{"formula": "Sr2VO3(PO4)", "sg": "#8", "xc": "r²SCAN", "hole band mass in a direction inclined at 3° to [001] [mₑ]": 5.2, "b-axis hole mass mh,b [mₑ]": 9.2, "valence-band hole effective mass at an angle of 3° to the reciprocal axis a* [mₑ]": 38}
{"formula": "UCu2Si2", "sg": "#139", "xc": "HSE12s", "DOS within ~0.4 eV of EF [states/eV per atom]": 0.308, "degree of spin polarisation around EF [%]": 27.44, "maximum local spin moment [μB]": 2.059, "experiment": "ordered moment = 2 μB (for U, neutron powder diffraction)"}
{"formula": "PbFe2SnO6", "sg": "Pmn21", "case": "(110) surface, 8.9 Å film", "xc": "rMS-RPBEl", "remark": "not the ground state", "net magnetic moment μ [μB per atom]": 0.81}
{"formula": "Ti2NbPt3", "sg": "#74", "xc": "r²SCAN", "μ0M [T]": 0.13, "spin polarization at EF [%]": 7}
{"formula": "AgVAsO6", "sg": "#15", "xc": "r²SCAN", "net magnetic moment μ [μB per atom]": 0.00}
{"formula": "Ba2La2ZnW2O12", "sg": "#148", "xc": "HSE", "theoretical smallest valence-to-conduction band gap at the same k-point [eV]": 4.813, "experiment": "band gap = 3.75 eV (powder, diffuse reflectance)"}
{"formula": "NiRh5In6", "sg": "#10", "xc": "r²SCAN", "E_f [eV atom⁻¹]": -0.44}
{"formula": "BaDyCuTe3", "sg": "#63", "case": "at a temperature of 600 K", "xc": "r2SCAN+rVV10", "phonon frequency at which cumulative κ_lat reaches 50% of the total [cm-1]": 34, "phonon frequency at which cumulative κ_lat reaches 90% of the total [cm-1]": 89}
{"formula": "MgF2", "sg": "Pbca", "case": "(111) surface", "xc": "r²SCAN", "specific surface energy [J m⁻²]": 0.74}
{"formula": "Sr2CaAl2As4", "sg": "#12", "xc": "r2SCAN+rVV10", "number of electrons in occupied 3p states per Al atom": 1.9, "number of electrons in occupied 4s states per As atom": 1.6, "centre of gravity of the occupied As 4s states with respect to the top of the valence band [eV]": -10.60, "number of electrons in occupied 4p states per As atom": 4.4, "centre of gravity of the occupied As 4p states with respect to the top of the valence band [eV]": -2.54}
{"formula": "α-SnO", "sg": "P4/nmm", "case": "Ga on Sn's site next to a vacancy of O", "xc": "HSE", "metastable (+1/0) level relative to the valence band maximum [eV]": 0.61, "metastable (+1/0) level's depth below the conduction band minimum [eV]": 0.00, "metastable (0/-1) level relative to the valence band maximum [eV]": 0.47, "metastable (0/-1) level's depth below the conduction band minimum [eV]": 0.14}
{"formula": "ZrSc7Sb4", "sg": "#121", "xc": "r²SCAN", "remark": "without LO-TO splitting", "highest phonon wavenumber at q = 0 (without LO–TO splitting) [cm-1]": 280}
{"formula": "Fe2MnGa", "sg": "#225", "xc": "GGA-PBE", "volume per atom [Å^3/atom]": 11.5}
{"formula": "VAlB4", "sg": "P6/mmm", "xc": "r²SCAN", "ε2^inter(0.5 eV)": 38, "ε2^inter(0.75 eV)": 38, "ε2^inter(1 eV)": 33, "ε2^inter(1.25 eV)": 28, "ε2^inter(1.5 eV)": 25, "ε2^inter(2 eV)": 22}
{"formula": "MgZrGaAl", "sg": "Pmmm", "xc": "r²SCAN", "first-neighbor distance r(Mg–Ga) [Å]": 2.92, "first-neighbor distance r(Zr–Al) [Å]": 2.92}
{"formula": "Bi2FeO(SeO3)2Cl3", "sg": "P21/m", "xc": "r2SCAN+U+rVV10", "maximum integrated spin magnetization within an atomic sphere [μB]": 3.97, "mean spin-splitting energy over the uppermost 1 eV of the occupied bands [eV]": 0.034, "average spin splitting in the lowest 1 eV of unoccupied states [eV]": 0.010, "stabilization energy of the best altermagnetic state over the best competing magnetic state [meV per magnetic atom]": 0.0}
{"formula": "Al2TeSe2", "sg": "#109", "xc": "r2SCAN+rVV10", "E_f [eV atom⁻¹]": -0.85}
{"formula": "BaCaAg2As2", "sg": "P-3m1", "xc": "PET-MAD-S 1.6 (machine-learned potential)", "E_f [eV atom⁻¹]": -0.92}
{"formula": "LiMg2BTe4", "sg": "#121", "xc": "B3LYP", "theoretical VBM–CBM gap [eV]": 3.27}
{"formula": "amorphous Si74Mg18Ti8 oxide", "xc": "r2SCAN with HSE06's shift", "remark": "a learned potential made the glass", "theoretical Tauc gap [eV]": 4.957, "refractive index at 633 nm": 1.547}
{"formula": "NbAu8(3 1 0) surface", "sg": "#139", "xc": "r²SCAN", "remark": "perhaps lowered by a distortion", "specific surface energy [J m⁻²]": 0.92}
{"formula": "MAX-phase V2GeC", "xc": "r²SCAN", "per-axis rms displacement of V atoms from equilibrium at 0 K [Å]": 0.037, "per-axis rms displacement of Ge atoms from equilibrium at 0 K [Å]": 0.039, "per-axis rms displacement of C atoms from equilibrium at 0 K [Å]": 0.051}
{"formula": "AgWSbO6", "sg": "#163", "xc": "r2SCAN shifted to the HSE06 gap", "long-wavelength index of refraction": 2.20, "optical dielectric constant": 4.84, "refractive index at 589 nm": 2.37, "birefringence Δn at long wavelengths": 0.128, "589 nm birefringence": 0.204, "direct absorption onset at α = 1 μm⁻¹ [eV]": 2.23}
{"formula": "CdSe(2 0 1) surface", "sg": "#205", "xc": "r²SCAN", "specific surface energy [J m⁻²]": 0.40}